rhombohedral InAlN2 (R-3m), (0001) in-plane biaxial strain of +2% by PBEsol -> volume 10.8 Å³/atom
triclinic K5As2O4(N3)3 (P1) by r²SCAN+rVV10 -> volume 17.2 Å³/atom
rhombohedral Y8P3I8 (R-3m) by r²SCAN+rVV10 -> volume 31.7 Å³/atom
tetragonal In (I4/mmm) by PW91 -> volume 27.4 Å³/atom; vs measured: volume 26.02 Å³/atom (diffraction)
orthorhombic ScSn4 (Cmmm) by r2SCAN -> volume 25.4 Å³/atom
orthorhombic PaNi (Cmcm) by PBEsol -> volume 17.7 Å³/atom
Cs3Bi2Br9 (Cm) by r²SCAN+rVV10 -> volume 37.6 Å³/atom; vs measured: Cs3Bi2Br9 (P-3m1): volume 38.79 Å³/atom (diffraction)
BaSrRu2O6 (P4/mmm) by r2SCAN -> volume 12.6 Å³/atom
trigonal Li2ZrN2 (P-3m1) by HSE06 -> volume 10.0 Å³/atom
LiMnCrF6 (C2/c) by PBE -> volume 14.7 Å³/atom
rutile SnO2 (P4_2/mnm), (001) in-plane biaxial strain of +3% by PET-MAD-S 1.6 (machine-learned potential) -> volume 12.6 Å³/atom; vs measured: unstrained SnO2 (P42/mnm): volume 11.91 Å³/atom (diffraction)
tetragonal MnGaGe (P4/nmm) by r²SCAN+rVV10 -> volume 15.7 Å³/atom